Computed values

compound, space group, theory, remark, B/G ratio, longitudinal sound velocity [km/s], transverse sound velocity [km/s], average elastic wave velocity vm [km/s], Debye temperature (ΘD) [K], theoretical minimum κL [W/mK], lab value
Ca2Rh3PdAs4, #115, r2SCAN, "metallic, and in good metals electrons carry most of the heat", 5.73, 4.52, 1.70, 1.93, 218, 0.64, -
WNiRh2, #59, r2SCAN, "metallic, and in good metals electrons carry most of the heat", 2.63, 5.63, 2.83, 3.18, 399, 1.1, -
BaCrO4, Pnma, r2SCAN, -, 4.15, 3.99, 1.70, 1.92, 230, 0.66, -
MgTiO3, P-1, r2SCAN, -, 2.24, 6.52, 3.45, 3.86, 474, 1.3, "MgTiO3 (R-3): Debye temperature 687 K (from elastic constants, from the density and sound velocities measured by Liebermann); MgTiO3 (ilmenite structure, R-3): longitudinal speed of sound 8.38 km/s (polycrystal), transverse speed of sound 4.49 km/s (polycrystal)"
NH4In(C2O4)2·2H2O, #180, r²SCAN+rVV10, -, 4.52, 5.21, 2.15, 2.44, 326, 1.1, -
Ca3MgZn, #63, r2SCAN, "metallic, and in good metals electrons carry most of the heat", 1.51, 4.60, 2.73, 3.02, 287, 0.57, -
V2WCr3, #65, r2SCAN, "metallic, and in good metals electrons carry most of the heat", 2.23, 5.37, 2.84, 3.18, 402, 1.1, -
Y8P3Te4S, #166, r²SCAN+rVV10, "metallic, and in good metals electrons carry most of the heat", 1.55, 5.17, 3.05, 3.38, 342, 0.72, -
Pd2AuZn3, #123, r2SCAN, "metallic, and in good metals electrons carry most of the heat", 4.39, 4.12, 1.72, 1.95, 238, 0.71, -
Mg6Rh5Pt, Immm, r2SCAN, "metallic, and in good metals electrons carry most of the heat", 1.93, 5.25, 2.91, 3.24, 392, 1.0, -
C6H12K2MnN8O16, #2, r²SCAN+U+rVV10, -, 2.49, 4.60, 2.35, 2.64, 361, 1.1, -
Y8Si3Te4S, #166, r²SCAN+rVV10, "metallic, and in good metals electrons carry most of the heat", 1.52, 5.02, 2.97, 3.29, 328, 0.68, -
YRh2B2, #70, r2SCAN, "metallic, and in good metals electrons carry most of the heat", 4.06, 5.77, 2.48, 2.81, 345, 1.0, -
ScCu2Si, #63, r2SCAN, "metallic, and in good metals electrons carry most of the heat", 1.96, 6.10, 3.36, 3.75, 458, 1.2, -
C3H4CuN3S, P21/c, r²SCAN+rVV10, -, 2.11, 4.12, 2.22, 2.48, 345, 1.0, -
C10H8O8Zn, #15, r²SCAN+rVV10, -, 1.68, 4.42, 2.54, 2.82, 398, 1.2, -
P2O5, Fdd2, r2SCAN, -, 1.70, 5.38, 3.09, 3.43, 438, 1.2, "P2O5 (amorphous): longitudinal speed of sound 3936 m/s, or 3.936 km/s, Debye temperature 307 K (from elastic constants)"
La5Co2Al2, #55, r2SCAN, "metallic, and in good metals electrons carry most of the heat", 1.75, 3.70, 2.11, 2.34, 237, 0.51, -
Mg2MnIn3S8, C2/m, r2SCAN, -, 2.72, 5.25, 2.61, 2.93, 312, 0.75, -
MgAg8, #139, r2SCAN, "metallic, and in good metals electrons carry most of the heat", 3.32, 3.79, 1.76, 1.98, 228, 0.61, -
K2Cu5Te5, #63, r²SCAN+rVV10, "metallic, and in good metals electrons carry most of the heat", 2.14, 2.98, 1.60, 1.79, 182, 0.40, -
Zr3Cu2Al4, #12, r2SCAN, "metallic, and in good metals electrons carry most of the heat", 1.50, 6.49, 3.86, 4.27, 493, 1.2, -
Hf2Pt2AlBi, #122, r2SCAN, -, 2.18, 4.20, 2.24, 2.50, 269, 0.63, -
lanarkite (Pb2O(SO4)), -, r2SCAN, -, 3.00, 3.05, 1.47, 1.65, 196, 0.53, -